Compound  Symmetry  Case  experimental value  Method  Remark  Result
BaZn2Si2  I4/mmm  -  -  r2SCAN+rVV10  -  density 5.34 g/cm³; energy above competing phases -21 meV/atom; cohesive energy 3.42 eV/atom; states at Fermi level 0.16 per eV per atom
HfMnRh2  P4/mmm  -  -  r2SCAN  -  volume 15.8 Å³ per atom
0.5-µm-thick GaAs layer doped at 2 × 10¹⁵ cm⁻³  -  -  -  VASP (mBJ)  an upper limit  log10 of the tunnelling current at breakdown -20 A/cm²
cubic YRh<sub>2</sub>  Fd-3m, No. 227  -  volume 17.29 Å³/atom (diffraction)  PBE  -  volume 18.0 Å³ per atom
LiB4F13  P1  -  -  r2SCAN  -  energy above competing phases 13 meV/atom
trigonal CaCu<sub>2</sub>Te<sub>2</sub>  P-3m1, No. 164  -  -  HSE06  -  theoretical band gap 1.85 eV
tetragonal calcium acetylide  I4/mmm, No. 139  (100)-plane biaxial strain: +1.6%  unstrained CaC2 (P-1): volume 16.32 Å³/atom (diffraction)  PET-OMAD-S (machine-learned potential)  -  volume 15.8 Å³ per atom
rock-salt tantalum monocarbide  -  (001)-plane biaxial strain: +0.5%  -  SevenNet-l3i5 (machine-learned potential)  -  energy relative to the unstrained cell 1.265 meV/atom; mean in-plane stress, positive in tension 3.566 GPa
zinc-blende GaP  F-43m  -  smallest direct gap 2.78 eV (zincblende, 300 K)  GW (G₀W₀@PBE)  -  theoretical smallest direct gap 2.669 eV
tetragonal CsNbRh<sub>5</sub>As<sub>2</sub>  P4/mmm, No. 123  -  -  PBE  -  formation energy -0.56 eV per atom
TiSi  Cmmm  (100) surface, 9.0 Å film  -  r2SCAN+rVV10  -  density of states within about 0.2 eV of the Fermi level 0.738 states/eV per atom
rhombohedral Hg<sub>2</sub>AuSbF<sub>6</sub>  R-3, No. 148  wavelength: 633, thickness: 10  -  r2SCAN, for the best-conducting or the mean polarisation  -  energy of the lowest plasmon for the best-conducting or the mean polarisation 3.27 eV